Simulation summary

According to r2SCAN, SnPtRhTi in I4̄m2 has a Curie point temperature of 116 K, a mean-field ordering temperature of 128 K, a Weiss temperature θW of 96 K and a magnon band width of 278 meV.
According to r2SCAN, Fe₂TaTi₃ in P4/mmm has a Curie point temperature of 338 K, a mean-field ordering temperature of 434 K and a Weiss temperature θW of 434 K.
According to r2SCAN, YZnF6 in Fm-3m has a Curie point temperature of 169 K, a mean-field ordering temperature of 223 K, a Weiss temperature θW of 223 K and a magnon band width of 237 meV.
At the r²SCAN+U level, Ni₃CuLi₄O₈ in C2/m shows a Curie point temperature of 17 K, a mean-field ordering temperature of 25 K, a Weiss temperature θW of 2.9 K, a magnon band width of 26 meV, a Dsw of 81 meV Å² and an exchange stiffness A of 0.24 pJ/m.
At the r²SCAN+U+rVV10 level, InVBF₆ in P1 shows a Curie point temperature of 1.0 K, a mean-field ordering temperature of 1.6 K, a Weiss temperature θW of 1.6 K, a magnon band width of 0.50 meV, a Dsw of 1.1 meV Å² and an exchange stiffness A of 0.01 pJ/m.
At the r²SCAN+U level, Ca3Cr2O8 in C2 shows a Curie point temperature of 28 K, a mean-field ordering temperature of 47 K, a Weiss temperature θW of 47 K, a magnon band width of 42 meV, a Dsw of 63 meV Å² and an exchange stiffness A of 0.31 pJ/m.
At the r²SCAN+U level, PdNi₂F₆ in P3̄1m shows a Curie point temperature of 152 K, a mean-field ordering temperature of 196 K, a Weiss temperature θW of -182 K, a magnon band width of 79 meV, a Dsw of 345 meV Å² and an exchange stiffness A of 2.6 pJ/m.
At the r²SCAN+U level, CrYO₄ in P2₁/c shows a Curie point temperature of 15 K, a mean-field ordering temperature of 21 K, a Weiss temperature θW of 21 K, a magnon band width of 18 meV, a Dsw of 32 meV Å² and an exchange stiffness A of 0.18 pJ/m. In experiments on CrYO4 (I41/amd), the Curie temperature is 9.2 K (by magnetic susceptibility).